We ran DFT-r2SCAN on rhombohedral SnSr4O6 [R-3c] and found that its enthalpy of formation is -2.74 eV/atom.
When tetragonal PbIrBa [P4/nmm] (pressure: 6 GPa) is calculated with DFT-r2SCAN, the density of states within about 0.2 eV of the Fermi energy is 0.683 states/eV per atom.
When monoclinic LaSrBa2O4 [C2/m] is calculated with SOGGA, the mean atomic volume is 18.3 Å3/atom.
When triclinic C18H34MgN4O14 [P-1] is calculated with DFT-HSE06, the calculated smallest valence-to-conduction band separation at the same k-point is 4.25 eV and the calculated band gap with SOC is 4.17 eV.
When Sc3CoNi [Pmmn] is calculated with DFT-r2SCAN, the C11 is 141 GPa, the C12 is 76.8 GPa, the C13 is 71.9 GPa, the C22 is 127 GPa, the C23 is 44.1 GPa and the C33 is 175 GPa.
We ran r2SCAN+rVV10 with HSE06 band edges on S on Sn's site in Pt2SnS6 [C2/m] (in the growth that favours it most) (remark: further charges may be stable) and found that its formation energy ΔEf with the Fermi level at the center of the bandgap is 1.75 eV.
We ran r2SCAN with the coupling to phonons on Zr2Cu [I4/mmm] and found that its γ (r2SCAN, with SOC correction if any) is 5.35 mJ/(mol K²).
We ran r2SCAN+rVV10 on monoclinic Sc3Te4 [C2/m] and found that its C46 is 6.4 GPa.
When Sc6Te3SeS2 [C2/m] is calculated with DFT-r2SCAN, the plasma energy is 2.31 eV, the root-mean-square Fermi velocity is 3.30 ×10⁵ m/s, the product of resistivity and mean free path is 33.7 ×10⁻¹⁶ Ω m², the min. plasma freq. is 1.05 eV, the ħω_p (max) is 2.78 eV and the product of resistivity and electron mean free path along the most favourable axis is 24.1 ×10⁻¹⁶ Ω m².
We ran r2SCAN + SOC on Sr-åkermanite (Sr2MgSi2O7) [P-421m] and found that its valence-band spin splitting is 0.00 meV and its spin splitting of the conduction band is 0.00 meV.
We ran DFT-r2SCAN on pyrochlore Tc2Nd2O7 and found that its rms vibrational amplitude of neodymium along a single axis at T = 298 K is 0.080 Å, its rms vibrational amplitude of technetium along a single axis at T = 298 K is 0.054 Å and its rms vibrational amplitude of oxygen along a single axis at T = 298 K is 0.075 Å.
When orthorhombic BiSn2Pd8 [Immm] is calculated with DFT-r2SCAN, the enthalpy of formation is -0.39 eV/atom.
We ran DFT-r2SCAN on cubic CrMg6S8 [Fm-3m] and found that its chromium 3d density of states at the Fermi energy per eV per chromium atom is 2.67 and its sulfur 3p density of states at the Fermi energy per eV per sulfur atom is 0.91.
We ran DFT-r2SCAN on monoclinic SrAsH [P2_1/m] and found that its Vzz(Sr) is -0.64 ×10²¹ V/m², its asymmetry parameter η of the Sr EFG tensor is 0.45, its abs(CQ) for Sr is 4.71 MHz, its highest zero-field quadrupole resonance frequency of the Sr nuclei is 0.772 MHz, its Vzz(As) is 27.9 ×10²¹ V/m² and its asymmetry parameter η of the As EFG tensor is 0.00.
When hexagonal CoB [P6_3/mmc] is calculated with HISS (remark: without LO-TO splitting), the ω_max(Γ) is 777 cm⁻¹.
When rhombohedral Na6RbSbO6 [R-3m] is calculated with r2SCAN shifted to the HSE06 gap, the n∞ is 1.69, the optical dielectric constant is 2.87, the refractive index at 589 nm is 1.73, the long-wavelength Δn is 0.001, the birefringence value (Δn) at λ = 589 nm is 0.002 and the Abbe number (νd) is 27.
We ran DFT-PBEsol on Cd3ZnSTe3 [R3m] (-1.5% biaxial strain in the (11-20) plane) and found that its mean atomic volume is 29.6 Å3/atom.
When B20 NiSi (ε_[001] = -1.2%, uniaxial) is calculated with DFT-PBEsol, the density of states within about 0.2 eV of the Fermi energy is 0.327 states/eV per atom, the E_strain is 0.635 meV/atom and the uniaxial tensile stress (negative in compression) is -1.148 GPa.
We ran r2SCAN with HSE06 band edges on GaP(100) covered by CuGa2 (remark: this method failed its lab check) and found that its n-type SBH is 1.28 eV and its p-type SBH is 0.95 eV.
When NaCl-type BiEr is calculated with r2SCAN+rVV10, the bulk elastic modulus is 63 GPa.
We ran DFT-r2SCAN on monoclinic ordered CaSe0.2S0.8 [C2/m] and found that its root-mean-square displacement of calcium atoms along a at 298 K is 0.090 Å, its rms vibrational amplitude of Ca in the b direction at 298 K is 0.089 Å, its square root of the c-axis mean-square displacement (MSD) of Ca at 298 K is 0.090 Å, its root-mean-square displacement of selenium atoms along a at 298 K is 0.084 Å, its rms vibrational amplitude of Se in the b direction at 298 K is 0.085 Å and its square root of the c-axis mean-square displacement (MSD) of Se at 298 K is 0.084 Å.
When N on O's site in BaSn2O3 [C2/c] (site 4e at 0 0.63 0.25, in the growth that favours it most) is calculated with r2SCAN with HSE06 band edges (remark: further charges may be stable), the ΔEf(q = -1) with the Fermi energy at the VBM is 2.63 eV.
When Si(111) covered by Mo5Si3, with segregated Sr is calculated with DFT-r2SCAN, the interfacial energy is 0.94 J m-2.
When monoclinic NH4BeF3 [P2_1/c] is calculated with r2SCAN+rVV10, the largest component of the Pockels tensor is 0.00 pm/V, the maximum n³r is 0.00 pm/V and the highest n³r normalized by the relative permittivity in the field direction is 0.00 pm/V.
When monoclinic Rh2BaP2 [C2/c] is calculated with DFT-r2SCAN, the C46 is 4.7 GPa.
When alpha-CsCl is calculated with DFT-PBEsol, the aggregate shear modulus is 10.8 GPa, the isotropic Young's modulus is 27.2 GPa, the Poisson coefficient ν in the isotropic approximation is 0.256, the stiffness matrix element C11 is 37.6 GPa, the stiffness matrix element C12 is 9.0 GPa and the stiffness matrix element C13 is 9.0 GPa. When it is measured, the shear modulus is 10 GPa, the Young's modulus is 25 GPa, the Poisson's ratio is 0.264 (isotropic value compiled from measured elastic data), the C11 is 36.4 GPa (cesium chloride) and the C12 is 8.89 GPa (single crystal, 300 K).
We ran DFT-r2SCAN on L12 Cu3Ag [Pm-3m] and found that its mean phonon frequency ⟨ω⟩ for Cu atoms is 149 cm⁻¹ and its mean phonon frequency ⟨ω⟩ for Ag atoms is 140 cm⁻¹.
When monoclinic SnAlHf2 [P2_1/m] is calculated with DFT-r2SCAN (remark: metallic, and in good metals electrons carry most of the heat), the bulk-to-shear modulus ratio is 2.42, the longitudinal sound velocity vL is 4.19 km s⁻¹, the shear sound velocity is 2.16 km s⁻¹, the average speed of sound is 2.42 km s⁻¹, the Debye temp. is 262 K and the minimum phonon thermal conductivity is 0.63 W/(m·K).
We ran r2SCAN+U on trigonal PuCaCsBr6 [P-31c] and found that its abs(CQ) for Ca is 0.105 MHz, its highest zero-field quadrupole resonance frequency of the Ca nuclei is 0.023 MHz, its Vzz(Br) is -7.70 ×10²¹ V/m², its asymmetry parameter η of the Br EFG tensor is 0.80, its abs(CQ) for Br is 57.4 MHz and its highest zero-field quadrupole resonance frequency of the Br nuclei is 31.6 MHz.
When rhombohedral PaRbCl6 [R-3m] is calculated with r2SCAN+rVV10 shifted to the HSE06 gap, the n∞ is 1.77, the optical dielectric constant is 3.15, the refractive index at 589 nm is 1.82, the long-wavelength Δn is 0.018, the birefringence value (Δn) at λ = 589 nm is 0.019 and the Abbe number (νd) is 25.
We ran r2SCAN+rVV10 with HSE06 band edges on the point defect H_i in orthorhombic InBiBa2Se5 [Cmc2_1] (optimal growth conditions for forming the defect) and found that its ΔEf(q = +1) with the Fermi energy at the VBM is 0.46 eV and its ΔEf(q = -1) with the Fermi energy at the VBM is 3.25 eV.
When Ba2ScAsO6 [Fm-3m] is calculated with DFT-r2SCAN, the bulk-to-shear modulus ratio is 1.52, the longitudinal sound velocity vL is 6.92 km s⁻¹, the shear sound velocity is 4.10 km s⁻¹, the average speed of sound is 4.54 km s⁻¹, the Debye temp. is 577 K and the minimum phonon thermal conductivity is 1.5 W/(m·K).